Computed values

crystal  space group  case  experimental value  theory  remark  result
TmAgSn  P6_3mc  valence-band holes  -  HSE  -  maximum power factor divided by relaxation time at room temperature 0.20 ×10¹⁰ W/(m K² s); maximum power factor divided by relaxation time at 600 K 0.44 ×10¹⁰ W/(m K² s); maximum power factor divided by relaxation time at 900 K 0.76 ×10¹⁰ W/(m K² s)
Y3Rh2Sn4  C2/m  -  -  r²SCAN  -  5p orbital population per Sn atom (occupied states) 2.8; mean energy of the filled tin 5p states measured from the Fermi level -2.82 eV
amorphous SiAsSe (atomic ratio Si:As:Se = 38:29:33)  -  -  -  r²SCAN+rVV10  a learned potential made the glass  high-frequency dielectric constant 7.64; total static dielectric constant 9.94
Pnma MoO3(100) on P-3m1 MgO2H2(0001)  -  -  -  r²SCAN+rVV10  -  ideal work of separation (W_sep) 0.31 J/m^2; d_min (film–substrate) 2.18 angstrom; interface dipole potential step ΔV 2.53 eV
NdTa3O9  P2_1/m  -  -  r²SCAN  -  B/G ratio 1.57; longitudinal sound velocity vL 5.73 km s⁻¹; transverse acoustic velocity 3.36 km s⁻¹; vm 3.73 km s⁻¹; Debye temperature TD 473 K; theoretical minimum κL 1.3 W/(m·K)
CuAg5  C2/m  -  -  r²SCAN  -  unscreened free-electron (Drude) plasma energy 8.75 eV; smallest principal Drude plasma energy ħω_p 8.70 eV; plasmonic figure of merit −ε′/ε″ at 633 nm 11; αs (opaque sample) 11 %; visible light transmittance of a 10 nm film 58 %; spectral width of the indefinite-permittivity range 0.00 eV
MgIr3  Imm2  biaxially strained by -2.25% in the (001) plane  -  PET-OMat-S (machine-learned potential)  -  softest optical mode frequency at q = 0 (negative if unstable) 114.5 1/cm
CdZnSiSe4  I-4  -  -  r²SCAN  -  net magnetization 0.0 μ_B/atom
CH6N3O4Re  P-1  -  -  DD-RSH-CAM+SOC  -  calculated bandgap 6.9 eV
GaAlBr4  Pnna  -  -  r²SCAN+rVV10  -  E_hull 5 meV per atom; atomization energy per atom 3.15 eV/atom; density ρ 3.76 g/cm3
Zr4GaSn  P4/mcc  -  -  r²SCAN  -  plasma frequency ωp 3.54 eV; rms Fermi velocity ⟨v_F²⟩^(1/2) 3.64 ×10⁵ m/s; bulk resistivity × electron mean free path 15.3 ×10⁻¹⁶ Ω m²; minimum unscreened plasma frequency 3.07 eV; maximum Drude plasma frequency 4.34 eV; resistivity scaling figure of merit ρλ for the best axis 11.7 ×10⁻¹⁶ Ω m²
Mg8Sn4Bi  Pm-3m  -  -  r²SCAN  -  total DOS at the Fermi energy calculated with SOC 0.23 per eV per atom
Rb3K3SnI8  R-3m  -  -  r²SCAN+rVV10  -  mean Bader charge on rubidium atoms 0.82 e; mean Bader charge on potassium atoms 0.83 e; mean Bader charge on tin atoms 1.00 e; mean Bader charge on iodine atoms -0.74 e
SrCu2Zn  R-3m  -  -  r²SCAN  -  magnitude of the Cu quadrupole coupling constant 32.9 MHz; frequency of the uppermost Cu NQR line 16.4 MHz; Vzz(Zn) 8.21 ×10²¹ V/m²; Zn quadrupolar asymmetry parameter ηQ 0.00; magnitude of the Zn quadrupole coupling constant 24.2 MHz; frequency of the uppermost Zn NQR line 7.27 MHz
Nd3FeO6  Cmc21  -  -  r²SCAN+U  -  mean on-site interatomic force constant (IFC) for Nd 221 N/m; mean on-site interatomic force constant (IFC) for Fe 331 N/m; mean on-site interatomic force constant (IFC) for O 163 N/m
C10H24BrN2NaO5  C2  electrons  -  HSE06 with spin–orbit coupling  -  thermopower S with 1e+18 carriers/cm³ at 600 K -675 μV K⁻¹; thermopower S with 1e+19 carriers/cm³ at 600 K -478 μV K⁻¹; thermopower S with 1e+20 carriers/cm³ at 600 K -288 μV K⁻¹; thermopower S with 1e+21 carriers/cm³ at 600 K -132 μV K⁻¹
Hf2V3Pt  R-3m  uniaxial strain ∥ [0001]: +1.5%  -  GGA-PBEsol  -  cell volume per atom 16 A^3/atom
ZnPo  P6_3mc  -  -  r²SCAN+rVV10  -  formation energy -0.3 eV/atom
Ba2Ta2O7  Cmcm  -  -  r²SCAN  -  E_hull 14 meV per atom; atomization energy per atom 6.92 eV/atom; density ρ 7.64 g/cm3; E_form (SOC) -3.290 eV/atom
K2MnCrCl6  I4/m  -  -  r²SCAN with spin–orbit coupling  -  μ_orb of Cr (spins ∥ c) -0.030 μ_B
K4CdP2  R-3m  -  -  WC  -  hole eff. mass (directional harmonic avg.) 2.086 m_e
Pd2Pt3Al2  C2/m  -  -  r²SCAN  -  total DOS at the Fermi energy calculated with SOC 0.51 per eV per atom
AsP5  Cm  -  -  r²SCAN+rVV10  -  effective electron mass at 16° to the [101] direction 0.28 m_e; conduction-band effective mass along b 0.34 m_e; effective electron mass at 3° to the [10−1] direction 0.71 m_e
Y2Ni2Au  Cmmm  -  -  PET-OMat-S (machine-learned potential)  -  formation energy -0.6 eV/atom
CdGeAs2  P-4m2  -  -  PBEsol+D3  -  N(E) within ~0.2 eV of EF 0.151 states/eV per atom; ⟨vF⟩ 4.090 10⁵ m/s
P2/c ScNbO4(010) on F-43m InSb(110)  -  -  -  r²SCAN+rVV10  -  ideal work of separation (W_sep) 0.30 J/m^2; d_min (film–substrate) 2.41 angstrom; interface dipole potential step ΔV 0.05 eV
MnCo2Ge  Fm-3m  -0.8% uniaxial strain along [111]  unstrained MnCo2Ge (Fm-3m): saturation moment per atom = 1.267 μB (5 K, SQUID magnetometry)  HSE  -  net magnetization 1.4 μ_B/atom
Ba2Pd2Ag  C2/c  -  -  HSE12  -  cell volume per atom 27 A^3/atom
BaCu2V2O8  I-42d  -  -  r²SCAN  -  ω_max 921 1/cm; arithmetic mean of the phonon frequencies 365 1/cm; Debye temperature from the first moment of the phonon density of states 700 K; width of the largest phonon bandgap 188 1/cm; E_ZPE 67.9 meV per atom; cV(298 K) 0.496 J g⁻¹ K⁻¹
Sr2GeTe2S2  P21/m  -  -  r²SCAN+rVV10  -  centroid of the occupied Te 5p PDOS (E_VBM = 0) -1.95 eV; 3p orbital population per S atom (occupied states) 5.0; centroid of the occupied S 3p PDOS (E_VBM = 0) -3.03 eV
Ta4VS8  P63/mmc  -  -  r²SCAN  -  Vzz(V) 2.04 ×10²¹ V/m²; V quadrupolar asymmetry parameter ηQ 0.00; magnitude of the V quadrupole coupling constant 2.57 MHz; frequency of the uppermost V NQR line 0.551 MHz
Na2O2  P-62m  -  -  MS2  -  calculated lowest direct bandgap 2.91 eV